Simulation summary

compound; space group; system; method; remark; result; experiment
Co3(BO3)(PO4); Cm; -; r2SCAN+U; -; "hole band mass in a direction inclined at 11° to [100] 7.1 m_0; hole effective mass along the b axis 27 m_0; hole effective mass at 11° from the normal to the ab plane 29 m_0"; -
ScAlO3; R-3; -; HSE06+D3; -; E_form -3.46 eV/atom; -
SrPbCu2O2Te2; P3m1; -; HSEsol+SOC; -; computed bandgap 0.00 eV; -
Mg2CdZnO4; I-42m; -; r²SCAN; -; largest principal value of the r2SCAN BTE lattice thermal conductivity tensor at 300 K 25.48 W/(m K); -
ScAsO₄; Cmcm; T = 300 K; r²SCAN; -; "median mean free path of heat carriers 32 nm; median group speed of heat-conducting phonon modes 3.2 km s⁻¹; median phonon lifetime (heat-carrying modes) 9.2 ps"; -
In₆P₄AsSb; P3m1; -; r²SCAN; -; "lattice parameter along the a axis 4.263 Å; length of lattice vector c 21.11 Å; ρ 5.045 g/cc; mean NN distance 2.596 Å"; -
MgCdZn₂S₄; P3m1; -; GGA-PBEsol; -; "lowest optical phonon frequency at Γ (imaginary shown as negative) 41.72 cm-1; ⟨ε∞⟩ 5.594; average κL at 300 K 9.221 W/(m K); lattice thermal conductivity perpendicular to the c axis at 300 K 10.67 W/(m K); c-axis κ_lat at 300 K 6.325 W/(m K); mean κ_lat of the monoisotopic crystal at T = 300 K 9.553 W/(m K)"; -
Pr3Mn2Sb3O14; R-3m; -; HSE; 4f levels left out; computed bandgap 2.40 eV; -
C₃H₉N₉O; P2₁; -; r2SCAN+rVV10; -; VB1–VB2 splitting 0.00 eV; -
stannite Cu₂CdGeS₄; -; T = 300 K; r²SCAN; -; "lattice thermal conductivity κL of an individual 100 nm crystallite along the a axis 2.6 W/(m K); b-axis κph within one 100 nm crystallite 2.6 W/(m K); κL ∥ c (within one 100 nm grain) 1.9 W/(m K)"; -
MnFe; Cmmm; -; r²SCAN; doubtful; volume per atom 13.5 Å3/atom; -
NiPTe; P3m1; -; DFT-LDA; -; "DOS near EF (about ±0.2 eV) 0.420 states/eV per atom; ⟨vF⟩ 7.443 10⁵ m/s"; -
Li₃AgCl₄; R3m; +2% equibiaxial strain in (0001), other strain components zero; GGA-PBEsol; -; "elastic strain energy 2.780 meV atom⁻¹; mean in-plane stress σ∥ (positive = tensile) 1.002 GPa"; -
monolayer InSe/Pt(111); -; -; r2SCAN+rVV10; -; "work of separation without relaxation 0.944 J m-2; vertical separation dz at the interface 2.431 Å; work function Φ of the contact 5.856 eV; ΔE_vac on adding the sheet -1.121 eV"; -
CaMo₂O₄; Cm; -; r2SCAN+U; -; net magnetization 0.13 T; -
Ba₂MgZn₄Si₃; P-4m2; -; r²SCAN; -; "L* value 77; a* (CIELAB colour) -1; yellowness (b*) -1; chroma C* 1"; -
monolayer GaSe/WSi₂(110); -; -; r2SCAN+rVV10; -; "work of separation without relaxation 0.627 J m-2; vertical separation dz at the interface 2.86 Å; work function Φ of the contact 4.31 eV; ΔE_vac on adding the sheet -0.284 eV"; -
Ti₂CoNi; P4/mmm; -; r²SCAN; -; "Ti 3d projected DOS at the Fermi level (states/eV per Ti atom) 1.09; Co 3d projected DOS at the Fermi level (states/eV per Co atom) 0.25; Ni 3d projected DOS at the Fermi level (states/eV per Ni atom) 0.60"; -
C₈H₇BaNO₅; P-1; -; r2SCAN+rVV10; -; "average Bader volume per Ba atom 24.6 Å3; average Bader volume per C atom 9.0 Å3; average Bader volume per O atom 16.6 Å3; average Bader volume per N atom 14.5 Å3; average Bader volume per H atom 3.8 Å3"; -
La₂Rh₄BiAs₃; P-4m2; -; r²SCAN; -; "L* value 73; a* (CIELAB colour) 2; yellowness (b*) 3; chroma C* 3"; -
Fe₂CoPt; I4/mmm; -; vdW-DF2; -; "DOS near EF (about ±0.2 eV) 1.131 states/eV per atom; ⟨vF⟩ 2.904 10⁵ m/s; DOS spin polarization near EF -66.62 %; maximum spin magnetic moment on a single atom 2.736 μ_B"; -
Co2PdNi3; P2/m; -; r²SCAN; -; magnetization M 1.05 μB per atom; -
BaLa2CoS5; I4/mcm; -; r²SCAN; without scattering by spins; "r2SCAN phonon thermal conductivity in the a direction at 300 K from Boltzmann transport theory 1.53 W/(m K); lattice thermal conductivity along the b axis at 300 K (BTE, r2SCAN) 1.53 W/(m K); c-axis lattice thermal conductivity at 300 K from the Boltzmann transport equation with r2SCAN 1.52 W/(m K); isotopically pure average lattice thermal conductivity at 300 K (r2SCAN, BTE) 1.53 W/(m K); largest principal value of the r2SCAN BTE lattice thermal conductivity tensor at 300 K 1.53 W/(m K)"; -
rhombohedral Sb; R-3m; -; PBE0; -; "c33 33.7 GPa; c44 34.6 GPa; c66 36.5 GPa"; C33 = 45 GPa (single crystal, 295 K), C44 = 39.5 GPa (295 K, quoted from Pace et al.), C66 = 34.2 GPa (single crystal, ultrasonic pulse echo)
BaMg₃TiN₄; Cm; vacancy on the Mg sublattice (V_Mg), Wyck. 2a, frac. coords. 0.37 0 0.19; r2SCAN with HSE06 band edges; further charges may be stable; "double acceptor level (-1/-2) above Ev 1.23 eV; double acceptor level (-1/-2) below Ec 2.10 eV"; -
W₈Al; Immm; -; DFT-LDA; -; DOS near EF (about ±0.2 eV) 0.527 states/eV per atom; -
BaIr₂BP; I4mm; -; r²SCAN; -; "average Bader volume per Ba atom 25.5 Å3; average Bader volume per Ir atom 19.2 Å3; average Bader volume per B atom 11.6 Å3; average Bader volume per P atom 18.2 Å3"; -
Ca₂HfZrO₆; P2₁/c; T = 600 K; r²SCAN; -; "κL,a 2.5 W/(m K); κ_lat (b axis) 2.2 W/(m K); lattice thermal conductivity along [001] 2.7 W/(m K)"; -
RhTe₆I₃; R-3c; -; r2SCAN+rVV10; -; computed direct gap Eg,dir with spin-orbit coupling included 1.02 eV; -
CuAg₂C₃N₃S₃; Cm; (001) in-plane biaxial strain of +3.6%; GGA-PBEsol; -; "elastic strain energy 7.824 meV atom⁻¹; mean in-plane stress σ∥ (positive = tensile) 1.669 GPa"; -
SnPO₃F; P2₁/c; O self-interstitial (Oᵢ), at the allowed chemical potentials that minimize its formation energy; r2SCAN+rVV10 with HSE06 band edges; further charges may be stable; "defect formation energy at the valence band maximum (q = 0) 1.34 eV; defect formation energy at the valence band maximum (q = -1) 4.69 eV"; -
Dy-211 (BaDy₂CuO₅); -; T = 600 K; r²SCAN; -; "κL,a 2.3 W/(m K); κ_lat (b axis) 2.6 W/(m K); lattice thermal conductivity along [001] 2.0 W/(m K)"; -